When K4TiO4 in P-1, triclinic is calculated with PBEsol, the volume is 18.7 Å³ per atom.

When K2SiSe3 in C2/m, monoclinic is calculated with r2SCAN+rVV10, the formation energy is -1.13 eV per atom.

When alpha-cristobalite SiO2 (external pressure of 1.5 GPa) is calculated with LAK, the calculated band gap is 6.45 eV. When SiO2 (quartz, P3121) at ambient pressure is measured, the band gap is 9.0 eV (approximate).

When 2H-Ag is calculated with AM05, the density of states within about 0.2 eV of the Fermi level is 0.294 states/eV per atom and the mean Fermi velocity is 13.09 10⁵ m/s.

When SnF4 in Ccce, orthorhombic is calculated with r2SCAN+rVV10, the volume is 11.6 Å³ per atom. Experimentally, SnF4 (I4/mmm) has a volume of 13.01 Å³/atom (diffraction).

We ran WC on ordered Al0.5In0.5N in R-3m, rhombohedral and found that its calculated band gap is 1.74 eV. Experimentally, Al0.5In0.5N (alloy, wurtzite, P63mc) has an optical gap of 2.56 eV (film, sputtered on sapphire, degenerate n-type 10^20-10^21 cm-3, Burstein-Moss shifted).

We ran PBEsol on zinc-blende ZnSe in F-43m (+0.8% biaxial strain in the (001) plane) and found that its energy relative to the unstrained cell is 0.606 meV/atom and its mean in-plane stress, positive in tension is 0.616 GPa.

When CdSnSeBr2 in Cmcm, orthorhombic (gap: G0W0, wavelength: 589, thickness: 500) is calculated with r2SCAN+rVV10 with independent particles and G0W0's gap, at long wavelengths, the long-wave refractive index by independent particles is 2.40 and the long-wave birefringence by independent particles is 0.078.

We ran r2SCAN on CsAu3Se2 in P-3m1, trigonal and found that its volume is 31.5 Å³ per atom. In the lab, it shows a volume of 29.64 Å³/atom (diffraction).

We ran PBEsol on Ga3PAs2(010) surface in Imm2, orthorhombic (t_film = 17.8 Å) and found that its calculated smallest direct gap is 1.125 eV.

When K3Sn5Cl3F10 in Cmcm is calculated with r2SCAN+rVV10, the density is 4.07 g/cm³, the energy above competing phases is -11 meV/atom and the cohesive energy is 3.99 eV/atom.

When SrHfTa2O8 in Cm is calculated with PBE (remark: doubtful), the hole mass (harmonic mean over directions) is 2.681 m_e.

We ran r2SCAN on HfNiH in P-1 and found that its formation energy is -0.47 eV per atom.

We ran r2SCAN on K3Na3H2Te2 in R-3m, rhombohedral and found that its density is 2.86 g/cm³, its energy above competing phases is 45 meV/atom and its cohesive energy is 2.31 eV/atom.

We ran r2SCAN+U on Co2SiO4 in Fd-3m, cubic and found that its largest atomic moment is 2.62 μB and its magnetisation is 1.03 T. When Co2SiO4 (orthorhombic, Pnma) is measured, the ordered moment is 3.3 μB (for Co, 4.2 K).

When Ba3Te2O9 in P63/mmc is calculated with r2SCAN, the density is 6.27 g/cm³ and the cohesive energy is 4.74 eV/atom.

When Hg2ZnS3 in P3m1, trigonal is calculated with PBEsol, the lowest optical phonon at the zone centre (negative if imaginary) is 21.86 cm⁻¹.

When AgHgSBr in Pmma, orthorhombic is calculated with r2SCAN+rVV10, the density is 6.61 g/cm³, the energy above competing phases is 9 meV/atom and the cohesive energy is 2.47 eV/atom. When AgHgSBr (orthorhombic) is measured, the density is 6.59 g/cm³ (X-ray density).

We ran PET-OMAD-S+D3(BJ) (machine-learned potential) on AlBNAs in R3m, rhombohedral and found that its bulk modulus is 155 GPa.

We ran PBE on Mn3O4 in I41/a, tetragonal and found that its largest atomic moment is 3.73 μB, its magnetisation is 0.45 T and its lead of parallel spins over the best other order is -113 meV per magnetic atom. Experimentally, Mn3O4 (body-centred tetragonal, I41/amd) has a saturation magnetisation of 0.274 T (0 K). Experimentally, Mn3O4 (hausmannite, I41/amd) has an ordered moment of 3.17 μB (for Mn, 29 K, octahedral B' site).

When LiMn(PO4)(OH) in P-1, triclinic is calculated with r2SCAN, the magnetic moment is 0.00 μB per atom.

We ran PBE on substitutional Mo on the Fe site (Mo_Fe) (site 2 of 2) in C14 TiFe2 (Mo doping level: 12.5%) and found that its lattice constant a is 4.809 Å, its lattice constant c is 7.884 Å, its mean distance from the doped site to its 6 nearest neighbours is 2.480 Å and its change in volume per atom is 3.656 %.

When cristobalite-type BAsO4 in I-4 (at 3 GPa) is calculated with PBEsol, the electron effective mass is 0.66 electron masses.

We ran PBEsol on TiAgAl2 in I-4m2 and found that its phonon-limited resistivity at 300 K is 29.0 μΩ cm.